Computed values

According to r²SCAN+rVV10, CsIrO4 in Ima2 has a volume of 18.9 Å³ per atom.
At the r²SCAN+rVV10 level, K2SiO3 in Cmcm shows a density of 2.63 g/cm³ and a cohesive energy of 5.09 eV/atom. In experiments on K2SiO3 (orthorhombic), the density is 2.417 g/cm³.
At the PBEsol, at 300 K with vibrations level, δ-niobium dihydride shows a volume at 300 K with vibrations by PBEsol of 7.88 Å³ per atom. Experiment gives it a volume of 7.92 Å³/atom (diffraction).
At the PBEsol on HSE06 bands + SOC level, ZnO (zinc oxide) (+1% (0001) biaxial strain) shows an electron mobility at 300 K (mean over directions) of 297.8 cm²/(V s), an electron mobility at 300 K (in the strained plane, on average) of 326.9 cm²/(V s) and an electron mobility at 300 K (normal to the strained plane) of 239.4 cm²/(V s). Experimentally, unstrained ZnO (wurtzite, P63mc) has an electron mobility of 200 cm²/(V s) (bulk).
According to HSE06, cesium bismuth fluoride (Cs₃BiF₆) in #225 has an electronic permittivity of 2.18, a lowest optical vibration at Γ of -85 cm⁻¹ and a highest vibration at Γ, with the longitudinal shift of 460 cm⁻¹.
At the PET-MAD-S 1.6 (machine-learned potential) level, Ti2AgAl in P3m1 (remark: without LO-TO splitting) shows a highest zone-center phonon of 287 cm⁻¹.
According to r²SCAN, V₂O₅ (vanadium pentoxide) in #164 (NSP calculation) has a volume of 19.2 Å³ per atom. Measurements on V2O5 (Pmmn) find a volume of 12.80 Å³/atom (292 K, diffraction).
According to optB86b-vdW, lanthanum iridium arsenide (La₂IrAs) in #225 has a density of 9.36 g/cm³ and a states at Fermi level of 0.03 per eV per atom.
According to PBE, HfRhCoAl in P4mm has a volume of 14.6 Å³ per atom.
According to r²SCAN, titanium molybdenum carbide (TiMoC) in #156 (remark: doubtful: the cell is unstable against strain in DFT) has a bulk modulus of 232 GPa.
At the phonons alone in r²SCAN, at 300 K level, BaPt₂Zn₂ intermetallic in #139 shows a mean free path of electrons at 300 K in r2SCAN of 12.0 nm.
According to r²SCAN+rVV10, BiMoI₄Br₂ in #5 has a density of 4.09 g/cm³ and a cohesive energy of 2.66 eV/atom.
According to r²SCAN+rVV10, CsICl₂ (cesium dichloroiodide) in #123 has a volume of 41.6 Å³ per atom. Measurements on CsICl2 (R-3m) find a volume of 35.27 Å³/atom (diffraction).
According to phonons alone in r²SCAN, at 300 K, ScTi2N3 in I4/mmm has a mean free path of electrons at 300 K in r2SCAN of 3.5 nm.
According to r²SCAN, Cs4BeSeF4 in P3m1 has a density of 4.28 g/cm³, an energy above competing phases of 41 meV/atom and a cohesive energy of 3.92 eV/atom.
At the HSE06 level, ZrTeS₂ in #11 shows a calculated least direct gap of 0.82 eV.
According to HSE06, K2Te7 in R-3 has a calculated band gap of 0.98 eV.
At the r²SCAN level, calcium bismuth bromide (Ca₅Bi₃Br) in #193 shows a calculated least direct gap of 0.08 eV.
According to r²SCAN, TcAl₂ intermetallic in #139 has a largest atomic moment of 0.51 μB, a magnetisation of 0.22 T, a size of the spin polarisation at Fermi level of 50 % and a lead of parallel spins over the best other order of 4 meV per magnetic atom.
According to PBE, strontium magnesium silicide (SrMg₂Si₂) in #164 has a volume of 26.2 Å³ per atom.
At the r²SCAN level, lead hafnium titanium oxide (Pb₂HfTiO₆) in #107 shows a calculated band gap of 2.64 eV.
According to r²SCAN, Cd₃SiO₅ (tricadmium silicate) in #215 has an electron effective mass of 0.24 electron masses.
At the r²SCAN level, Ca₂Pd₃Au intermetallic in #166 shows a density of 8.53 g/cm³, an energy above competing phases of -14 meV/atom, a cohesive energy of 4.06 eV/atom and a states at Fermi level of 0.39 per eV per atom.
At the r²SCAN level, Na₂Li₄Br₃Cl₃ in #156 shows a volume of 23.7 Å³ per atom.
At the GW (G0W0@r²SCAN) level, Sr2Mg3CdAs4 in Cm (start: r²SCAN) shows a calculated band gap of 2.14 eV.
According to r²SCAN, tetragonal bismuth ferrite has a calculated band gap of 1.72 eV.
At the r²SCAN level, TiAl (titanium aluminide) in #141 shows a density of states within about 0.2 eV of the Fermi level of 0.481 states/eV per atom, a mean Fermi velocity of 3.380 10⁵ m/s, a Drude plasma energy (mean over directions) of 2.881 eV, a Drude plasma energy (in the basal plane) of 2.748 eV, a Drude plasma energy (along c) of 3.131 eV and a resistivity times mean free path, ρλ (mean over directions) of 22.73 10⁻¹⁶ Ω m².
According to r²SCAN, BaLaFe8 in I4/mmm has a density of 6.21 g/cm³, an energy above competing phases of 75 meV/atom, a cohesive energy of 4.25 eV/atom and a states at Fermi level of 0.82 per eV per atom.
According to r²SCAN, Ba(ClO₂)(IO₃) in #8 (NSP calculation) has a calculated band gap of 2.72 eV.
At the PW91 level, hexagonal zinc sulfide shows a volume of 20.6 Å³ per atom. Measurements on ZnS (P63mc) find a volume of 19.81 Å³/atom (diffraction).
According to PBE, uranium nickel silicide (UNi₂Si₂) in #139 has a formation energy of -0.61 eV per atom.
At the PBEsol level, PaTaMo₂ intermetallic in #225 shows a density of 14.10 g/cm³ and a states at Fermi level of 0.91 per eV per atom.